Computed values

Compound & Symmetry & System & measured & Theory & Result \\
\hline
AgBi2TaO6 & P21/c & - & - & r²SCAN & mean electron mass 0.47 m_e \\
HfAg$_2$As$_2$O$_6$ & C2/m, #12 & - & - & r²SCAN & mean Bader charge (Ag) 0.39 e; mean Bader charge (Hf) 2.80 e; mean Bader charge (As) 1.99 e; mean Bader charge (O) -1.26 e \\
4H-SiC & P63mc & started as P63mc & SiC (R3m): volume 10.33 Å³/atom (diffraction) & OFR2 & volume 10 Å³/atom \\
B4 magnesium selenide & - & (10$\bar{1}$0) biaxial strain, ε = +1.2% & unstrained MgSe (phase not stated): refractive index 2.44 (at 589 nm) & G0W0+BSE & refractive index at 589 nm with excitons 2.242 \\
SiSe2 & I-42d & - & SiSe2 (Ibam): volume 28.25 Å³/atom (diffraction) & PET-MAD-S 1.6 (machine-learned potential) & volume 26 Å³/atom \\
Co$_2$Ge$_3$ & C2/c, #15 & - & - & r²SCAN & states at the Fermi level 0.34 per eV per atom \\
ZnFr$_2$F$_4$ & I4/mmm, #139 & - & - & r2SCAN shifted to the HSE06 gap + spin-orbit coupling & refractive index at long wavelengths 1.61; electronic permittivity 2.60; refractive index at 589 nm 1.63; birefringence at long wavelengths 0.004; birefringence at 589 nm 0.004; Abbe number 69 \\
PtPd$_2$P & Pnma, #62 & - & - & r²SCAN & states at Fermi level with spin-orbit coupling 0.36 per eV per atom \\